{"formula": "Sn3S4Se2", "sg": "#146", "xc": "MACE-MPA-0+D3(BJ) (machine-learned potential)", "volume [Å³ per atom]": 23.3}
{"formula": "NiNa3K3F8", "sg": "#166", "xc": "HSE06", "calculated band gap [eV]": 6.22}
{"formula": "AlNaS2", "sg": "#164", "xc": "r2SCAN", "remark": "without LO-TO splitting", "highest phonon wavenumber at q = 0 (without LO–TO splitting) [1/cm]": 452}
{"formula": "Hf2CAs", "sg": "#160", "xc": "PET-MAD-S 1.6 (machine-learned potential)", "ΔHf [eV atom⁻¹]": -1.13}
{"formula": "CuSrP", "sg": "#194", "case": "mobile electrons", "xc": "HSE06 + spin-orbit coupling", "largest ratio of power factor to scattering time at 300 K [×10¹⁰ W/(m K² s)]": 13, "largest ratio of power factor to scattering time at 600 K [×10¹⁰ W/(m K² s)]": 33, "largest ratio of power factor to scattering time at 900 K [×10¹⁰ W/(m K² s)]": 59}
{"formula": "Ca2V2O7", "sg": "C2/m", "case": "La on Ca's site", "xc": "r2SCAN with HSE06 band edges", "remark": "further charges may be stable", "number of unpaired electrons in the +1 charge state": 0.00, "number of unpaired electrons in the 0 charge state": 1}
{"formula": "Sr2PbO4-type SnCd2O4", "case": "mobile electrons", "xc": "HSE06 + spin-orbit coupling", "largest ratio of power factor to scattering time at 300 K [×10¹⁰ W/(m K² s)]": 1.9, "largest ratio of power factor to scattering time at 600 K [×10¹⁰ W/(m K² s)]": 5.1, "largest ratio of power factor to scattering time at 900 K [×10¹⁰ W/(m K² s)]": 9.3}
{"formula": "LiSi", "sg": "#88", "xc": "r2SCAN", "reflectivity at 450 nm [%]": 52, "reflectivity at 550 nm [%]": 53, "reflectivity at 633 nm [%]": 51, "reflectivity at 650 nm [%]": 51}
{"formula": "VTi2Zr", "sg": "#123", "xc": "r2SCAN", "mean Bader atomic volume of zirconium [Å^3]": 21.8, "mean Bader atomic volume of titanium [Å^3]": 15.6, "mean Bader atomic volume of vanadium [Å^3]": 20.0}
{"formula": "ordered ScAs0.5P0.5", "sg": "#194", "xc": "r2SCAN", "volume [Å³ per atom]": 19.9}
{"formula": "Pd6CoMg", "sg": "#123", "xc": "r2SCAN", "remark": "metallic, and in good metals electrons carry most of the heat", "bulk modulus divided by modulus of rigidity": 3.39, "longitudinal sound velocity [km/s]": 4.60, "transverse elastic wave velocity vt [km/s]": 2.12, "Debye sound velocity vD [km/s]": 2.39, "Debye temperature [K]": 290, "minimum phonon thermal conductivity [W/m·K]": 0.82}
{"formula": "NiPd", "sg": "Pmma", "xc": "r2SCAN", "unscreened plasma frequency [eV]": 5.79, "RMS Fermi velocity [×10⁵ m/s]": 4.13, "smallest intraband plasma frequency [eV]": 5.58, "maximum plasma frequency [eV]": 6.12}
{"formula": "Cu2PdSc2", "sg": "#139", "case": "(1 0 0) face, film 9.9 angstroms in thickness", "xc": "r2SCAN+SOC", "DOS near EF (about ±0.2 eV) [states/eV per atom]": 0.494}
{"formula": "TiAl(101)/TiO2-terminated BaTiO3(001) interface", "xc": "r2SCAN+rVV10", "remark": "this method failed a lab check: a work of adhesion's change between two substrates", "interfacial cleavage energy [J m⁻²]": 2.18, "Wad (capped at 2γ_metal) [J m⁻²]": 2.18, "contact angle θ [deg]": 86.2}
{"formula": "BaAu2(SO4)4", "sg": "C2/m", "xc": "r2SCAN", "46 component of the elastic stiffness tensor in Voigt notation [GPa]": 7.7}
{"formula": "AgAu5", "sg": "#65", "case": "[010] axis strained uniaxially by -1%", "xc": "PET-OMAD-S (machine-learned potential)", "lowest q = 0 optical phonon frequency ν_opt (minus sign if imaginary) [1/cm]": 71.09}
{"formula": "MgHg2S3", "sg": "Cmc21", "case": "holes", "xc": "HSE06 + spin-orbit coupling", "thermopower S with 1e+18 carriers/cm³ at 900 K [μV K⁻¹]": 738, "thermopower S with 1e+19 carriers/cm³ at 900 K [μV K⁻¹]": 540, "thermopower S with 1e+20 carriers/cm³ at 900 K [μV K⁻¹]": 344, "thermopower S with 1e+21 carriers/cm³ at 900 K [μV K⁻¹]": 162}
{"formula": "MgB2C2", "sg": "#64", "case": "free holes", "xc": "HSE06 + spin-orbit coupling", "thermopower S with 1e+18 carriers/cm³ at 600 K [μV K⁻¹]": 713, "thermopower S with 1e+19 carriers/cm³ at 600 K [μV K⁻¹]": 515, "thermopower S with 1e+20 carriers/cm³ at 600 K [μV K⁻¹]": 318, "thermopower S with 1e+21 carriers/cm³ at 600 K [μV K⁻¹]": 128}
{"formula": "TlNa6F12", "sg": "#148", "xc": "HSE06", "largest absolute integrated magnetization in any F atomic sphere [μB]": 0.49}
{"formula": "Pd9MnW2", "sg": "#123", "xc": "PBEsol+DMFT", "largest persistent d-electron local moment in the paramagnet [μB]": 4.090, "max. instantaneous d moment [μB]": 4.155}
{"formula": "LaNi9Si3", "sg": "C2/m", "xc": "r2SCAN", "400–700 nm absorption cross section per volume of a sphere in water in the small-particle limit [μm²/μm³]": 18, "700–1350 nm absorption cross section per volume of a sphere in water in the small-particle limit [μm²/μm³]": 4.5}
{"formula": "ordered Ge0.125Si0.875", "sg": "#215", "case": "(1 1 0) face, top layer GeSi3, then 4 Si, from the bulk band edges", "xc": "r2SCAN", "VBM depth below vacuum [eV]": 5.21}
{"formula": "C8H12O2", "sg": "#14", "xc": "HSE06", "calculated band gap [eV]": 5.88}
{"formula": "Ti2PSe2", "case": "two-dimensional (2D) nanosheet", "xc": "LDA", "remark": "doubtful", "work function [eV]": 5.56}
{"formula": "AlSr3As3", "sg": "#64", "case": "Sr vacancy defect, 8f (0, 0.17, 0.15), growth conditions giving the lowest defect formation energy", "xc": "r2SCAN+rVV10 with HSE06 band edges", "remark": "further charges may be stable", "charge-state +2 formation energy (EF at the VB maximum) [eV]": 3.06, "charge-state -1 formation energy (EF at the VB maximum) [eV]": 2.76, "charge-state -2 formation energy (EF at the VB maximum) [eV]": 3.36}
{"formula": "K2CmF7", "sg": "C2/c", "xc": "r2SCAN", "electron effective mass [m_e]": 13.00}
{"formula": "VW2Se4S2", "sg": "P3m1", "xc": "r2SCAN+rVV10", "V local moment [μB]": 1.01}
{"formula": "C6H8Cl2N2Pd", "sg": "#13", "xc": "r2SCAN+rVV10", "lattice constant a [Å]": 6.910, "cell parameter along the b axis [Å]": 10.36, "unit cell dimension c [Å]": 6.579, "calculated density [g/cm³]": 2.242, "average nearest-neighbor distance [Å]": 1.277, "β angle of the conventional unit cell [deg]": 116.1, "experiment": "a = 7.073, b = 10.408, c = 6.702 Å (single crystal, 296 K, single-crystal X-ray diffraction, on the paper's own axes)"}
{"formula": "GaGeTe3", "sg": "Cmc21", "xc": "r2SCAN+rVV10", "E_exfol [meV Å⁻²]": 18.5, "E_exf per atom [meV atom⁻¹]": 52, "monolayer DOS at EF [per eV per atom]": 0.49, "monolayer WF [eV]": 5.16, "monolayer thickness between outermost atomic centers [Å]": 8.03}
{"formula": "SnPb5S5Se", "sg": "#6", "case": "[100] axis strained uniaxially by -2%", "xc": "HSE06", "maximum first-shell bond length around selenium [Å]": 3.050}
{"formula": "Sn13Ni4Ca7", "sg": "#83", "xc": "r2SCAN", "imaginary part of the interband dielectric function at 0.5 eV": 67, "imaginary part of the interband dielectric function at 0.75 eV": 45, "imaginary part of the interband dielectric function at 1 eV": 35, "imaginary part of the interband dielectric function at 1.25 eV": 30, "imaginary part of the interband dielectric function at 1.5 eV": 26, "imaginary part of the interband dielectric function at 2 eV": 20}
{"formula": "P63/mmc BaAgSb(0001) on P-3m1 BaMg2Bi2(0001)", "xc": "r2SCAN+rVV10", "work of separation (WoS) [J m⁻²]": 1.05, "minimum distance across the interface d_min [Å]": 2.92, "dipole-induced potential shift at the interface [eV]": -2.40}